First-principles data

PBEsol predicts that ScHfAu$_{4}$ [P4/mmm, #123] has a lowest q = 0 optical phonon frequency ν$_{opt}$ (minus sign if imaginary) of 65.12 cm⁻¹, an ab-plane electron-phonon resistivity at 300 K of 11.76 uOhm cm, a c-axis electron-phonon resistivity at 300 K of 117.1 uOhm cm, an electron-phonon interaction constant lambda of 0.177 and an average distance an electron travels between collisions at 300 K of 14.47 nm.
r²SCAN predicts that AgCoO$_{2}$ [R$\bar{3}$m, #166] has a lowest q = 0 optical phonon frequency ν$_{opt}$ (minus sign if imaginary) of -45.09 cm⁻¹.
PET-MAD-S 1.6 (machine-learned potential) gives HgZnSe2 [Cm] (at 1 GPa) a lowest q = 0 optical phonon frequency ν$_{opt}$ (minus sign if imaginary) of 18.87 cm⁻¹.
PET-OMat-S (machine-learned potential) gives Zr$_{3}$NbGa$_{2}$C$_{2}$ [P3m1, #156] a lowest q = 0 optical phonon frequency ν$_{opt}$ (minus sign if imaginary) of 67.65 cm⁻¹.
SevenNet-0 (machine-learned potential) predicts that CuAl$_{2}$Se$_{3}$Cl [Cm, #8] has a lowest q = 0 optical phonon frequency ν$_{opt}$ (minus sign if imaginary) of 57.94 cm⁻¹.
HSE06 predicts that Sc$_{2}$GaAlN$_{4}$ [P3m1, #156] has a lowest q = 0 optical phonon frequency ν$_{opt}$ (minus sign if imaginary) of 108.3 cm⁻¹.
r²SCAN gives Li2CdI4 [P-42m] a lowest q = 0 optical phonon frequency ν$_{opt}$ (minus sign if imaginary) of 39.83 cm⁻¹, a ⟨ε$_{∞}$⟩ of 3.461, an orientationally averaged refractive index in the long-wavelength limit of 1.860 and an extraordinary minus ordinary refractive index of 0.004.
PBEsol predicts that MgZn4SeTe4 [Imm2] has a lowest q = 0 optical phonon frequency ν$_{opt}$ (minus sign if imaginary) of 39.94 cm⁻¹, a ⟨ε$_{∞}$⟩ of 8.007 and an orientationally averaged refractive index in the long-wavelength limit of 2.830.
HSE06+D3(BJ) predicts that In4Se3S [R3m] has a lowest q = 0 optical phonon frequency ν$_{opt}$ (minus sign if imaginary) of 22.91 cm⁻¹.
PET-OMat-S (machine-learned potential) predicts that AgCuTlInS4 [I-4] has a lowest q = 0 optical phonon frequency ν$_{opt}$ (minus sign if imaginary) of 41.26 cm⁻¹.
SevenNet-0 (machine-learned potential) predicts that Ag$_{2}$Al [I4/mmm, #139] has a lowest q = 0 optical phonon frequency ν$_{opt}$ (minus sign if imaginary) of 106.0 cm⁻¹.
PBEsol gives CsBr [P6$_{3}$/mmc, #194] (on the lattice of CsI) a lowest q = 0 optical phonon frequency ν$_{opt}$ (minus sign if imaginary) of 19.15 cm⁻¹.
r²SCAN gives Ca$_{2}$MgPAs [Cmc2$_{1}$, #36] (+2.4% biaxial strain in the (010) plane, other dimensions held) a lowest q = 0 optical phonon frequency ν$_{opt}$ (minus sign if imaginary) of 96.30 cm⁻¹, a ⟨ε$_{∞}$⟩ of 7.396 and an orientationally averaged refractive index in the long-wavelength limit of 2.720.
HSE06 predicts that WRu2Ni [P4/mmm] (+2% uniaxial strain along [001]) (remark: doubtful: differences from other cells or methods may come from unequal k-meshes, smearings or other settings) has a lowest q = 0 optical phonon frequency ν$_{opt}$ (minus sign if imaginary) of 96.54 cm⁻¹.
PBEsol predicts that YZrP$_{2}$ [R$\bar{3}$m, #166] has a lowest q = 0 optical phonon frequency ν$_{opt}$ (minus sign if imaginary) of 148.8 cm⁻¹.
r²SCAN predicts that AgAl$_{4}$ [R$\bar{3}$m, #166] has a lowest q = 0 optical phonon frequency ν$_{opt}$ (minus sign if imaginary) of 74.77 cm⁻¹.
SOGGA predicts that Al2TeSe4 [I4/m] has a lowest q = 0 optical phonon frequency ν$_{opt}$ (minus sign if imaginary) of 93.42 cm⁻¹, a ⟨ε$_{∞}$⟩ of 10.26, an orientationally averaged refractive index in the long-wavelength limit of 3.203 and an extraordinary minus ordinary refractive index of -0.721.
PET-OMat-S (machine-learned potential) predicts that Hf$_{2}$PdIn [P4/mmm, #123] has a lowest q = 0 optical phonon frequency ν$_{opt}$ (minus sign if imaginary) of 77.24 cm⁻¹.
HSE06 predicts that Ba$_{3}$Sc$_{2}$Cu$_{2}$O$_{5}$Se$_{2}$ [I4/mmm, #139] (on the lattice of Ba3Sc2Cu2O5S2) has a lowest q = 0 optical phonon frequency ν$_{opt}$ (minus sign if imaginary) of 51.34 cm⁻¹.
PET-OMAD-S (machine-learned potential) predicts that WC-type ZrS [P$\bar{6}$m2, #187] (+2% biaxial strain in the (10-10) plane) has a lowest q = 0 optical phonon frequency ν$_{opt}$ (minus sign if imaginary) of 299.7 cm⁻¹.
MACE-MPA-0 (machine-learned potential) gives ZrV$_{2}$Ti$_{3}$Ge$_{2}$Si [Amm2, #38] a lowest q = 0 optical phonon frequency ν$_{opt}$ (minus sign if imaginary) of 105.6 cm⁻¹.
HSE06 predicts that Ti$_{4}$ZnInN$_{2}$ [P$\bar{6}$m2, #187] (-3% uniaxial strain along [1-100]) has a lowest q = 0 optical phonon frequency ν$_{opt}$ (minus sign if imaginary) of 79.19 cm⁻¹.
HSE03 predicts that MnAlH$_{6}$ [R$\bar{3}$, #148] (remark: doubtful: it relaxed to a cell whose proportions differ from the given one's by over 8%) has a lowest q = 0 optical phonon frequency ν$_{opt}$ (minus sign if imaginary) of 166.6 cm⁻¹.
In the lab, InP (F-43m) shows a thermal conductivity of 0.68 W/(cm K) (300 K, n-type). In the lab, unstrained InP (F-43m) shows a thermal conductivity of 68 W/(m K) (300 K, handbook value). PET-MAD-S 1.6 (machine-learned potential) gives wurtzite InP (+0.75% uniaxial strain along [1-100]) a lowest q = 0 optical phonon frequency ν$_{opt}$ (minus sign if imaginary) of 53.95 cm⁻¹, a direction-averaged lattice contribution to the thermal conductivity at 300 K of 65.18 W/m·K, a 300 K lattice thermal conductivity (LTC) transverse to the c axis of 65.75 W/m·K, a lattice thermal conductivity κ$_{L}$ along c at 300 K of 64.05 W/m·K and an isotropic average of the lattice thermal conductivity tensor at 300 K in the absence of isotopic disorder of 65.64 W/m·K.